Crystal  Space group  Case  Theory  Result  experiment
CuNiFe2Cr8S16  R3m  -  r2SCAN  magnetisation 0.31 T  -
Zr5Al3C  P63/mcm  -  r2SCAN  compliances at 0 K (S11 + S12) 4.35 1/TPa; compliances at 0 K (S13) -1.88 1/TPa; compliances at 0 K (S33) 8.16 1/TPa  -
C15 TiFe2  Fd-3m, #227  -  r2SCAN  bulk modulus 146 GPa  TiFe2 (P63/mmc): bulk modulus 193 GPa (powder, energy-dispersive XRD in diamond anvil cell)
c-BN  -  uniaxial strain ε = +2.4% along [111]  HSE06  calculated band gap 5.73 eV  unstrained BN (β, F-43m): band gap 6.27 eV (indirect)
SrZnNiSi2N  F222, #22  -  HISS  calculated band gap 0.00 eV  -
YRh2Ga  R-3m, #166  -  r2SCAN  electrons per atom (filled shells, Y 4d) 1.9; band centre from the Fermi level (filled shells, Y 4d) -2.37 eV; electrons per atom (filled shells, Rh 4d) 8.4; band centre from the Fermi level (filled shells, Rh 4d) -2.41 eV; electrons per atom (filled shells, Ga 4s) 1.1; band centre from the Fermi level (filled shells, Ga 4s) -7.09 eV  -
Zr2Ga2Al  C2/m, #12  -  r2SCAN  mean Bader charge (Zr) 1.28 e; mean Bader charge (Ga) -1.60 e; mean Bader charge (Al) 0.64 e  -
Ti4Nb4Mo  I4/mmm  -  r2SCAN  electrons per atom (filled shells, Ti 3d) 2.8; band centre from the Fermi level (filled shells, Ti 3d) -1.29 eV; electrons per atom (filled shells, Nb 4d) 4.4; band centre from the Fermi level (filled shells, Nb 4d) -1.67 eV; electrons per atom (filled shells, Mo 4d) 5.5; band centre from the Fermi level (filled shells, Mo 4d) -1.77 eV  -